First-principles data

BN on HfNCl; r2SCAN+rVV10 with HSE06 band edges; electron barrier from the lower sheet into the upper 3.09 eV
Zr5Ga3O [P63/mcm]; r²SCAN; resistivity rise at 300 K 0.36 % per K; resistivity at 77 K 24 μΩ cm; resistivity of 8nm wire along best of three axes at 300 K 110 μΩ cm; current weighted mean free path at 300 K 2.3 nm; Drude lifetime at 300 K 6.1 fs; electronic thermal conductivity by Wiedemann Franz at 300 K 5.3 W/(m K)
Ni₇Pt [P6̄m2, No. 187], under biaxial strain of +2.4% in the (0001) plane; r²SCAN; strain normal to the (0001) plane -2.159 %
CaO₆W₂ [C2/m, No. 12]; r2SCAN+U shifted to the HSE06 gap; refractive index at long wavelengths 2.22; electronic permittivity 4.92; refractive index at 589 nm 2.36; birefringence at long wavelengths 0.445; birefringence at 589 nm 0.644; onset of direct absorption at 1 per μm 1.84 eV
Cu₄Ga₄Y₃ [Immm, No. 71]; r²SCAN; permittivity at 633 nm (ε1) -3.1; permittivity at 633 nm (ε2) 12
AcClO [P4/nmm, No. 129]; r²SCAN; electron density of states mass 0.54 m_e; effective density of conduction states at 300 K 1e+19 per cm³; distance to the next conduction band 0.83 eV; hole mass 2.5 m_e; hole density of states mass 13 m_e; effective density of valence states at 300 K 1.2e+21 per cm³
MgRhAu2 [P4/mmm]; r²SCAN; shear modulus 54.4 GPa; Young's modulus 146 GPa; Poisson ratio 0.34; density 13.5 g/cm³; hydrostatic bulk modulus 150 GPa; universal anisotropy index 0.96
InSiTe [R3̄m, No. 166]; r2SCAN+rVV10; shear modulus 20.8 GPa; Young's modulus 51.3 GPa; Poisson ratio 0.23; density 5.02 g/cm³; hydrostatic bulk modulus 29.3 GPa; universal anisotropy index 1.1
AgBiO₃ [C2/m, No. 12]; r²SCAN; interband ε2 (0.5 eV) 4.7; interband ε2 (0.75 eV) 4.5; interband ε2 (1 eV) 3.7; interband ε2 (1.25 eV) 3.5; interband ε2 (1.5 eV) 3.6; interband ε2 (2 eV) 4.2
Ga₃HfZr₅ [P6₃/mcm, No. 193]; r²SCAN; colour CIELAB (L*) 76; colour CIELAB (a*) -1; colour CIELAB (b*) -1; colour CIELAB (C*) 1
InPdU [P6̄2m, No. 189]; optPBE-vdW; density of states within about 0.4 eV of the Fermi level 1.998 states/eV per atom; spin polarisation near the Fermi level 69.40 %; largest spin moment on one atom 2.211 μB; vs measured: ordered moment = 1.5 μB (for U)
amorphous silicon calcium lanthanum oxide (Ca/(Si+Ca+La) = 0.2, La/(Si+Ca+La) = 0.19); r2SCAN+rVV10 (remark: a learned potential made the glass); harmonic heat capacity (500 K) 0.713 J/(g K); harmonic heat capacity (600 K) 0.750 J/(g K)
ScMgIn2 [Cmcm]; r²SCAN; nearest neighbours (Sc–In) 3.08 Å; nearest neighbours (Mg–In) 3.09 Å
Ca₂ErO₆U [R3, No. 146]; HSE (remark: 4f moments left out); sizes of the largest moments within atomic spheres (U) 0.88 μB
Cs3YF6 [P21/c]; HSE; calculated least direct gap 8.35 eV; calculated band gap with spin-orbit coupling 8.30 eV
Ga₃La₂Rh₄Sn [P4̄m2, No. 115]; r²SCAN; interband ε2 (3 eV) 13; interband ε2 (5 eV) 6.2